When La4CoPd3 (space group Pmm2, #25) is calculated with r2SCAN meta-GGA, the rigidity modulus is 18.3 GPa, the E is 50.0 GPa, the Poisson's ratio ν is 0.37, the density is 7.78 g/cm³, the inverse volume compressibility is 61.7 GPa and the universal anisotropic index is 0.75.
When cubic Sc2O3 is calculated with r2SCAN+rVV10, the rigidity modulus is 87 GPa and the E is 226 GPa. Experimentally, Sc2O3 (Ia-3) has a shear modulus of 90 GPa (cubic, 293 K) and a Young's modulus of 228 GPa (polycrystal, 99.8% dense, ultrasonic pulse-echo).
We ran r2SCAN + spin-orbit coupling on ZrTiPd2Sn2 (space group Pm) and found that its SO split-off energy is 0.11 eV, its magnitude of the valence-band spin splitting is 0.00 meV, its energy separation of the spin-split conduction bands is 0.00 meV and its conduction band spin splitting parameter α_c is 0.12 eV Å.
When TlSb2O4Br (space group P4/mmm) is calculated with DFT (PBEsol), the polycrystalline shear wave velocity is 2.182 km s⁻¹ and the θ_D from the mean sound velocity is 287.8 K.
We ran r2SCAN with HSE06 band edges on a vacant Pd site in PdTiO4 (space group I4_1md, #109) (at the chemical potentials of the host's decomposition phases) and found that its formation energy (charge +2, Fermi level at VBM) is 2.95 eV, its formation energy (charge 0, Fermi level at VBM) is 4.51 eV and its formation energy (charge -4, Fermi level at VBM) is 9.27 eV.
When 2H-CuAlO2 (space group P6_3/mmc, #194) is calculated with DD-r2SCANH with spin-orbit coupling, the E_g^dir − E_g (DD-r2SCANH) is 0.40 eV.
When C15 Laves phase BaPd2 (space group Fd-3m, #227) is calculated with r2SCAN meta-GGA, the free-carrier plasma frequency is 2.00 eV, the √⟨v_F²⟩ is 4.13 ×10⁵ m/s and the ρλ is 57.0 ×10⁻¹⁶ Ω m².
We ran r2SCAN shifted to the HSE06 gap on PbHg2ZnF8 (space group P2/m, #10) and found that its direct absorption onset at α = 1 μm⁻¹ is 4.43 eV, its calculated absorption onset energy minus bandgap is 0.83 eV, its direct absorption onset at α = 10 μm⁻¹ is 4.58 eV, its direct absorption coefficient at 589 nm is 0.00 per μm and its maximum theoretical PV efficiency for a 0.5-micrometer-thick absorber (direct absorption only) is 0.0 %.
When K12Hg2BiTe5 (space group R-3m, #166) is calculated with DD-r2SCANH with spin-orbit coupling, the calculated bandgap energy is 1.97 eV.
When PaSbS4 (space group C2/m) is calculated with r2SCAN+rVV10 shifted to the HSE06 gap, the long-wavelength limit of the optical refractive index n_∞ is 2.86, the optical dielectric constant is 8.19, the real part of the complex refractive index at 589 nm is 3.22, the birefringence in the long-wavelength limit is 0.647, the birefringence at 589 nm is 0.900 and the direct absorption onset at α = 1 μm⁻¹ is 2.32 eV.
When ordered Ba0.5Sr0.5ZnOSe (space group P3m1, #156) (at 300 kelvin) is calculated with r2SCAN meta-GGA, the phonon frequency below which 50% of the heat is carried for a grain size of 100 nm is 67 cm-1 and the phonon frequency below which 90% of the heat is carried for a grain size of 100 nm is 147 cm-1.
We ran HSE06 hybrid DFT on In2Ga5As7 (space group R3m, #160) (at the lattice parameters of In2Ga5P7) and found that its calculated E_g^dir is 1.361 eV.
We ran r2SCAN with HSE06 band edges on a H interstitial defect in Ge(SeO3)2 (space group P2_1/c, #14) and found that its transition level ε(+1/0) measured from the VBM is 3.21 eV, its donor ionization energy (+1/0) is 2.61 eV, its acceptor ionization energy (0/-1) is 4.21 eV and its transition level ε(0/-1) measured down from the CBM is 1.62 eV.
We ran r2SCAN meta-GGA on SrZr(PO4)2 (space group P-1, #2) and found that its formation energy relative to the convex hull is 5 meV/atom, its cohesive energy per atom is 6.14 eV atom⁻¹ and its density is 3.91 g/cm³.
We ran r2SCAN+rVV10 on TlLaSiS4 (space group P2_1, #4) and found that its b-axis electron effective mass is 0.80 m0, its effective electron mass at 15° to the [10−1] direction is 0.90 m0 and its electron effective mass along [101] is 1.7 m0.
We ran MS-B86bl on InCrO2 (space group C2/m, #12) (under biaxial strain of +1.5% in the (010) plane) and found that its DOS within ~0.4 eV of E_F is 0.090 states/eV per atom and its maximum site-projected spin moment is 2.820 μ_B.
When NaMnUSe4 (space group Imma, #74) is calculated with r2SCAN+rVV10, the magnetic moment at the Mn site is 4.17 μ_B and the magnetic moment at the U site is 1.74 μ_B.
We ran r2SCAN+U on La4Ni3O10 (space group Cmce) and found that its volume is 12.3 Å3/atom. In experiments on it, the volume is 12.16 Å³/atom (diffraction).
When Pd substituting for Cu in a sheet of Cu2SnCl6 (site fraction 1/8) is calculated with HSE06 hybrid DFT (remark: doubtful), the E_vac − E_CBM is 4.49 eV.
When CoMn5(PO4)6 (space group P1) is calculated with r2SCAN+U, the average QTAIM atomic volume of Co is 7.5 Å3, the average QTAIM atomic volume of Mn is 8.7 Å3, the average QTAIM atomic volume of P is 2.8 Å3 and the average QTAIM atomic volume of O is 14.9 Å3.
We ran r2SCAN meta-GGA on Sc5ZrRh6 (space group Cmmm, #65) and found that its unscreened Drude plasma frequency ħω_p is 4.54 eV, its minimum unscreened ħω_p over polarizations is 4.30 eV, its lowest-energy plasmon is 11.18 eV, its localised surface plasmon Q factor (−ε_1/ε_2) for 633 nm light is 0.38, its opaque-surface solar absorptance α_sol is 44 % and its visible light transmission (VLT) through a 10 nm film is 44 %.
When RbPbAs (space group P63mc) is calculated with r2SCAN+rVV10 shifted to the HSE06 gap, the ordinary refractive index at 589 nm is 4.15 and the c-axis refractive index at 589 nm is 2.95.
We ran r2SCAN meta-GGA on Y2MoO4(SeO3)2 (space group P-1, #2) and found that its elastic stiffness constant C11 is 158 GPa, its elastic stiffness constant C12 is 50.5 GPa, its elastic stiffness constant C13 is 61.3 GPa, its elastic stiffness constant C22 is 128 GPa, its elastic stiffness constant C23 is 61.5 GPa and its elastic stiffness constant C33 is 115 GPa.
We ran vdW-DF-C09 on TiWS2Te2 (space group P-6m2, #187) and found that its net magnetization is 0.00 μ_B/atom.
We ran r2SCAN+rVV10 on cubic ScPd3 (100) on trigonal CaMg2Sb2 (0001) and found that its minimum distance across the interface d_min is 2.48 angstrom and its interface dipole potential is 1.54 eV.
When Cs2CuBr3 (space group C2/c) is calculated with r2SCAN+rVV10, the density of states effective mass for electrons is 0.37 m0, the 300 K effective density of conduction-band states N_C is 5.5e+18 per cm³, the energy separation between the two lowest conduction bands is 0.98 eV, the hole mass is 9.6 m0, the hole DOS mass m_dh is 13 m0 and the valence band effective density of states N_v at room temperature is 1.1e+21 per cm³.
We ran WC on In2AlAs3 (space group P-3m1, #164) and found that its formation energy from the elements is -0.12 eV atom⁻¹.
We ran DFT (PBEsol) on TiNi2Ge (space group P6_3/mmc, #194) and found that its formation energy from the elements is -0.60 eV atom⁻¹.
We ran r2SCAN meta-GGA on HfRhPdIn (space group F-43m, #216) and found that its D(E_F) with spin-orbit interaction is 0.57 per eV per atom.
We ran r2SCAN meta-GGA on TlC4O2F2 (space group P-1, #2) and found that its effective electron mass at 16° to the [111] direction is 0.63 m0, its electron mass 29° off the a-axis is 1.9 m0 and its effective electron mass at 2° to the [11−1] direction is 2.4 m0.
We ran r2SCAN meta-GGA on TiIrPtGa (space group I-4m2, #119) and found that its Ir–Ga nearest-neighbor distance is 2.71 angstrom, its Ti–Ir nearest-neighbor distance is 2.71 angstrom and its Ti–Pt nearest-neighbor distance is 2.71 angstrom.
When the (102) surface of MgGa2SiN4 (space group I-42m) (ending in MgGa2SiN4 over MgGa2SiN4, from the bulk band edges) is calculated with HSE06 hybrid DFT, the valence band maximum below the vacuum level is 6.58 eV.